Simulation summary

Calculations on Fe4SnP12 [Im-3, #204] with DFT (r2SCAN) yield a max. atomic-sphere spin moment ms of 0.69 Bohr magnetons and a min E(other magnetic orders) − min E(altermagnetic orders) of -29 meV per magnetic atom.
With DFT (r2SCAN), we obtain for FeAu3 [P4/mmm] a max. atomic-sphere spin moment ms of 3.28 Bohr magnetons. Measurements on FeAu3 (alloy, Fm-3m) find an ordered moment of 3 μB (for Fe, SQUID magnetometry).
With DFT (r2SCAN), we obtain for Zr6TiPd [I4/mmm, #139] a max. atomic-sphere spin moment ms of 1.61 Bohr magnetons.
With r2SCAN+U+rVV10, we obtain for alpha-CrF4 a max. atomic-sphere spin moment ms of 1.55 Bohr magnetons and a min E(other magnetic orders) − min E(altermagnetic orders) of -14 meV per magnetic atom.
Calculations on CaBiPuO6 [P-31c, #163] with r2SCAN+U yield a max. atomic-sphere spin moment ms of 1.28 Bohr magnetons.
With DFT (r2SCAN), we obtain for CaFeCuC [P4/nmm, #129] a max. atomic-sphere spin moment ms of 0.90 Bohr magnetons.
With DFT (r2SCAN), we obtain for CaLa3Co [Pm-3m] a max. atomic-sphere spin moment ms of 0.77 Bohr magnetons.
Calculations on Fe5IrPt4 [Pmmm, #47] with DFT (r2SCAN) yield a max. atomic-sphere spin moment ms of 3.35 Bohr magnetons.
Calculations on Ca3MnGa3Ge2 [P-62m, #189] with DFT (r2SCAN) yield a max. atomic-sphere spin moment ms of 3.86 Bohr magnetons.
With r2SCAN+U, we obtain for BaCuHg2F8 [P-1, #2] a max. atomic-sphere spin moment ms of 0.78 Bohr magnetons.
Calculations on BiCoO(AsO4) [P-1, #2] with r2SCAN+U yield a max. atomic-sphere spin moment ms of 2.60 Bohr magnetons.
With DFT (r2SCAN), we obtain for CrRh [Cmmm, #65] a max. atomic-sphere spin moment ms of 2.65 Bohr magnetons.